{"formula": "monoclinic SrMg3Cu", "sg": "P2_1/m", "xc": "r²SCAN", "mean atomic volume [Å^3/atom]": 24.7}
{"formula": "monoclinic ordered CeSn0.75Si0.25", "sg": "Pm", "xc": "r²SCAN", "mean atomic volume [Å^3/atom]": 29.5}
{"formula": "orthorhombic ZrAgZn10", "sg": "Pmmm", "xc": "r²SCAN", "mean atomic volume [Å^3/atom]": 15.5}
{"formula": "Nb2Pt", "sg": "P4/nmm", "xc": "r2SCAN+rVV10", "mean atomic volume [Å^3/atom]": 17.1}
{"formula": "Mg2TiO3", "sg": "Immm", "xc": "r2SCAN+U", "mean atomic volume [Å^3/atom]": 9.9}
{"formula": "monoclinic LaPO4", "xc": "PBE+D3", "mean atomic volume [Å^3/atom]": 12.9, "experiment": "volume 12.79 Å³/atom (diffraction)"}
{"formula": "triclinic MgPd72Si23", "sg": "P1", "xc": "r²SCAN", "mean atomic volume [Å^3/atom]": 14.5}
{"formula": "tetragonal NbVNi2", "sg": "P4/mmm", "xc": "r²SCAN", "mean atomic volume [Å^3/atom]": 12.9}
{"formula": "tetragonal FeGaO4", "sg": "I4_1md", "case": "(001) biaxial strain, ε = +1.6%", "xc": "r²SCAN", "mean atomic volume [Å^3/atom]": 9.7}
{"formula": "monoclinic MgPb3S4", "sg": "C2/m", "xc": "PET-OMat-S (machine-learned potential)", "mean atomic volume [Å^3/atom]": 24.8}
{"formula": "In7AlO12", "sg": "I41/acd", "xc": "r²SCAN", "mean atomic volume [Å^3/atom]": 12.8}
{"formula": "tetragonal La6PdAu", "sg": "I4/mmm", "xc": "r²SCAN", "mean atomic volume [Å^3/atom]": 30.3}